{"compound": "hexagonal Cd7Ga", "space_group": "P-6m2", "method": "DFT-PBEsol", "bulk modulus [GPa]": 57}
{"compound": "monoclinic Al2N4ScY", "space_group": "P2/m", "method": "DFT-PBEsol", "bulk modulus [GPa]": 215}
{"compound": "monoclinic GaGe2NaO6", "space_group": "C2/c", "method": "DFT-r2SCAN", "bulk modulus [GPa]": 99}
{"compound": "orthorhombic Ba2GeO4", "space_group": "Ama2", "method": "rigid-ion Morse (force field)", "bulk modulus [GPa]": 52}
{"compound": "CsCl-type BrCs", "space_group": "Pm-3m", "system": "r2SCAN+rVV10 optimized structure", "observed": "bulk modulus 15.8 GPa (295 K, average of room-temperature measurements in Landolt-Börnstein)", "method": "AFQMC, under hydrostatic pressure", "remark": "in a supercell of 4 atoms, carried to the infinite crystal by the RPA", "bulk modulus [GPa]": 20}
{"compound": "ThIrSi3", "space_group": "I4mm", "method": "DFT-r2SCAN", "bulk modulus [GPa]": 147}
{"compound": "orthorhombic AuLa2", "space_group": "Pnma", "method": "DFT-r2SCAN", "bulk modulus [GPa]": 45}
{"compound": "chalcopyrite BeSiAs2", "space_group": "I-42d", "method": "DFT-r2SCAN", "bulk modulus [GPa]": 84}
{"compound": "tetragonal BaHgS2", "space_group": "I4/mcm", "method": "DFT-PBEsol", "bulk modulus [GPa]": 52}
{"compound": "trigonal Sb2SrZn2", "space_group": "P-3m1", "method": "DFT-r2SCAN", "bulk modulus [GPa]": 48}
{"compound": "hexagonal C3TaW2", "space_group": "P-62m", "method": "DFT-r2SCAN", "bulk modulus [GPa]": 367}
{"compound": "BaGdFe2O5", "space_group": "Pmma", "method": "r²SCAN+U", "bulk modulus [GPa]": 139}
{"compound": "CaScLiS3", "space_group": "C2/m", "method": "PET-MAD-S 1.6 (machine-learned potential)", "bulk modulus [GPa]": 64}
{"compound": "rhombohedral C5TaW4", "space_group": "R3m", "method": "DFT-r2SCAN", "bulk modulus [GPa]": 384}
{"compound": "Zr2Ti3Ir", "space_group": "R-3m", "method": "DFT-PBEsol", "bulk modulus [GPa]": 147}
{"compound": "tetragonal CuMn4Zr5", "space_group": "P4/mmm", "method": "DFT-r2SCAN", "bulk modulus [GPa]": 88}
{"compound": "HfMnCoRh", "space_group": "F-43m", "method": "DFT-HSE06", "bulk modulus [GPa]": 155}
{"compound": "orthorhombic BaHgSb2Sr", "space_group": "Cmc2_1", "method": "PBEsol+D3(BJ)", "bulk modulus [GPa]": 45}
{"compound": "monoclinic B2MgO4", "space_group": "C2/c", "method": "DFT-r2SCAN", "bulk modulus [GPa]": 139}
{"compound": "monoclinic Ga7Ti3", "space_group": "C2/m", "method": "DFT-r2SCAN", "bulk modulus [GPa]": 114}
{"compound": "orthorhombic La5SrZn6", "space_group": "Cmmm", "method": "DFT-r2SCAN", "bulk modulus [GPa]": 46}
{"compound": "tetragonal Cu3Pt4Zn", "space_group": "I4/mmm", "method": "DFT-r2SCAN", "bulk modulus [GPa]": 210}
{"compound": "orthorhombic C2HfSi", "space_group": "Pmn2_1", "method": "PET-OMAD-S (machine-learned potential)", "bulk modulus [GPa]": 210}
{"compound": "cubic B6Sr", "space_group": "Pm-3m", "method": "DFT-r2SCAN", "bulk modulus [GPa]": 153}